Computed values

Nb2AlC MAX phase (space group P63/mmc) by r2SCAN -> elastic stiffness constant C$_{11}$ 328 GPa, elastic stiffness constant C$_{13}$ 124 GPa, elastic stiffness constant C$_{33}$ 312 GPa, elastic stiffness constant C$_{66}$ 111 GPa
C15 HfV2 (space group Fd-3m) by rVV10 (remark: from a calculation that gave no moduli) -> elastic stiffness constant C$_{11}$ 145 GPa, elastic stiffness constant C$_{12}$ 148 GPa, elastic stiffness constant C$_{13}$ 148 GPa, elastic stiffness constant C$_{33}$ 145 GPa, elastic stiffness constant C$_{44}$ 0.8 GPa, elastic stiffness constant C$_{66}$ 0.8 GPa [experimental value: C11 = 128 GPa (Laves C15, 200 K), C12 = 102 GPa (Laves C15, 200 K), C44 = 17 GPa (200 K, sound velocity)]
PbBeZn₂Se₄ (space group P3m1) by MACE-MPA-0 (machine-learned potential) -> elastic stiffness constant C$_{11}$ 78.45 GPa, elastic stiffness constant C$_{12}$ 38.33 GPa, elastic stiffness constant C$_{13}$ 28.22 GPa, elastic stiffness constant C$_{33}$ 90.91 GPa, elastic stiffness constant C$_{44}$ -23.15 GPa
CuFeIr$_6$ (space group P4/mmm) by PBEsol -> elastic stiffness constant C$_{11}$ 396.6 GPa, elastic stiffness constant C$_{12}$ 138.4 GPa, elastic stiffness constant C$_{13}$ 147.9 GPa, elastic stiffness constant C$_{33}$ 402.0 GPa, elastic stiffness constant C$_{44}$ 190.1 GPa, VRH Poisson's ratio 0.212